With HSE06, we obtain for Pb2ScNbO6 (P4/mmm) a calculated band-gap energy of 2.49 eV. In the lab, Pb2ScNbO6 (alloy, Pm-3m) shows a band gap of 3.2 eV (optical absorption edge). With r2SCAN+U and HSE06, we obtain for NiMnO2(OH) (Cmc21, No. 36) (remark: signs depend on the cell's orientation) a piezoelectric constant e15 of 0.04 C/m2, a piezoelectric constant e24 of 0.06 C/m2, a piezoelectric constant e31 of 0.06 C/m2, a piezoelectric constant e32 of 0.24 C/m2 and a piezoelectric constant e33 of -0.45 C/m2. With r2SCAN, we obtain for CoPtZnAl (F-43m, No. 216) a Co 3d PDOS at EF (states/eV/Co atom) of 0.28, a Pt 5d PDOS at EF (states/eV/Pt atom) of 0.11, a Zn 3d PDOS at EF (states/eV/Zn atom) of 0.010 and an Al 3p PDOS at EF (states/eV/Al atom) of 0.20. Calculations on Mg3Al2 (Cmmm, No. 65) with r2SCAN yield a reflectance (λ = 450 nm) of 86 %, a reflectance (λ = 550 nm) of 85 %, a reflectance (λ = 633 nm) of 85 % and a reflectance (λ = 650 nm) of 86 %. Calculations on SrAg2Se2 (P-3m1, No. 164) with r2SCAN+rVV10 yield an electron DOS mass mde of 0.14 m₀, a conduction-band effective DOS at 300 K of 1.3e+18 cm^-3, an energy separation between the two lowest conduction bands of 1.77 eV, a mh* of 0.77 m₀, a density of states effective mass of holes of 1.5 m₀ and an effective density of states at the valence band edge at 300 K of 4.4e+19 cm^-3. With r2SCAN+rVV10, we obtain for La3CuGaSe7 (P63) a free-carrier plasma frequency of 1.35 eV, a Fermi-surface rms average of vF of 1.93 ×10⁵ m/s, a ρ0λ product of 57.1 ×10⁻¹⁶ Ω m², a minimum plasma frequency of 1.26 eV, a largest principal value of ωp of 1.51 eV and a product of bulk resistivity and mean free path (ρ0λ) along the optimal axis of 48.8 ×10⁻¹⁶ Ω m². Calculations on an AlTi4N3 (0001) [P63/mmc]/BeSe (110) [F-43m] junction with r2SCAN+rVV10 yield a shortest nearest-neighbor distance across the interface of 2.34 Å and an interface dipole barrier of 0.985 eV. Calculations on chlorine hopping between interstitial positions in bixbyite In2O3 (Ia-3, No. 206) (q=-1) with HSE06 yield an Em (3D) of 2.02 eV. With PBEsol, we obtain for ScBi2O4Cl (P4/mmm) an enthalpy of formation of -2.02 eV atom⁻¹. Calculations on vacancy-ordered double perovskite Cs2TiCl6 with r2SCAN+rVV10 yield an incompressibility of 16 GPa. Calculations on Cs2OsO2F4 (I4/mmm, No. 139) with r2SCAN + spin-orbit coupling yield a valence-band spin splitting of 0.00 meV, an α (VB spin splitting) of 0.00 eV Å, a spin-orbit-induced spin splitting in the conduction band of 0.00 meV and a conduction band spin splitting parameter αc of 0.00 eV Å. Calculations on BaZn(SeO4)2 (R-3) with r2SCAN + spin-orbit coupling yield a valence-band spin splitting of 0.00 meV, an α (VB spin splitting) of 0.00 eV Å, a spin-orbit-induced spin splitting in the conduction band of 0.00 meV and a conduction band spin splitting parameter αc of 0.00 eV Å. With r2SCAN, we obtain for TiMn12 (P-4m2, No. 115) a net magnetic moment μ of 0.14 μ_B/atom. Calculations on Pd4PtCu3 (Immm, No. 71) with r2SCAN yield a density of states at the Fermi level with spin-orbit coupling of 0.78 per eV per atom. Calculations on Y3MnAu5 (R-3) with r2SCAN yield an elastic constant C15 of 0.7 GPa. Calculations on PdNb2S4Se2 (C2/m, No. 12) with r2SCAN (remark: doubtful: it includes the strain energy of another functional's geometry) yield an enthalpy of formation of -0.93 eV atom⁻¹. Calculations on the O_i defect in Ra2B5O9I (Pnn2, No. 34) (under the most favorable growth conditions for the defect) with r2SCAN with HSE06 band edges (remark: further charges may be stable) yield an E_f(q = 0, EF = E_VBM) of 2.35 eV, an E_f(q = -1, EF = E_VBM) of 5.41 eV and an E_f(q = -2, EF = E_VBM) of 7.45 eV. With G0W0 from r2SCAN, we obtain for FeMoO4 (P2/c, No. 13) (start: r²SCAN) an energy separation between spin-up and spin-down conduction band edges from one-shot GW on r2SCAN of 0.00 eV and a spin splitting ΔE_VBM (G₀W₀/r²SCAN) of 0.00 eV. Calculations on Y2PdSe (Cmcm, No. 63) with r2SCAN+rVV10 yield a shear modulus of 37 GPa and an E of 97 GPa. With r2SCAN, we obtain for PrRuGe (P4/nmm) a density of states at the Fermi level of 0.74 per eV per atom. Calculations on ordered Mg0.125Hg0.875Te (F-43m, No. 216) with r2SCAN with spin-orbit coupling yield an E_inv (r2SCAN, negative for inverted bands) of -0.36 eV. Calculations on a vertical MoSTe/phosphorene heterostructure of monolayers with HSE06 with r2SCAN's spin-orbit shift yield a calculated Eg(phosphorene) of 1.55 eV and a calculated Eg(MoSTe) of 1.49 eV. Calculations on W migration by the interstitial mechanism in C (diamond-cubic, charge 0) with RPA+ on r2SCAN's orbitals yield an Em (3D) of 4.34 eV. Calculations on IrNb3Te6 (P6322, No. 182) with r2SCAN yield a real part of the relative permittivity at 633 nm of 6.5 and an imaginary part of the dielectric function at 633 nm of 11. Calculations on Sc3PtGa2 (P4/mmm, No. 123) with r2SCAN yield an elastic constant C11 of 139 GPa, an elastic constant C12 of 89.9 GPa, an elastic constant C13 of 80.7 GPa, an elastic constant C33 of 124 GPa, an elastic constant C44 of 66.9 GPa and an elastic constant C66 of 67.5 GPa. With r2SCAN, we obtain for Mg4Au5Ga (P4/mmm, No. 123) a free-carrier plasma frequency of 7.41 eV, a Fermi-surface rms average of vF of 11.5 ×10⁵ m/s, a ρ0λ product of 10.8 ×10⁻¹⁶ Ω m², a minimum plasma frequency of 6.97 eV, a largest principal value of ωp of 7.62 eV and a product of bulk resistivity and mean free path (ρ0λ) along the optimal axis of 10.3 ×10⁻¹⁶ Ω m². Calculations on FeIr4ZnGa2 (P4/mmm) with r2SCAN yield an enthalpy of formation of -0.39 eV atom⁻¹. With r2SCAN+rVV10, we obtain for Cs2Ac2PaS6 (C2/m, No. 12) a magnetization of 0.030 T. With HSE06, we obtain for Bi2MgSnO8 (Imm2, No. 44) a calculated minimum direct band gap of 0.91 eV. With HSE06, we obtain for LaCo4Ga (Cmmm, No. 65) a mean atomic volume of 16.6 Å3/atom. With r2SCAN, we obtain for AgBC4N4 (P-43m, No. 215) a pressure derivative of the band gap of -51.0 meV/GPa, a calculated derivative of the band gap with respect to ln V of 1.87 eV, a calculated dE_g^dir/d ln V of 1.52 eV and an inverse volume compressibility of 36.7 GPa. With r2SCAN+rVV10, we obtain for a HfC (100) [Fm-3m]/AgInO2 (01-12) [R-3m] junction a shortest nearest-neighbor distance across the interface of 2.11 Å and an interface dipole barrier of -0.464 eV.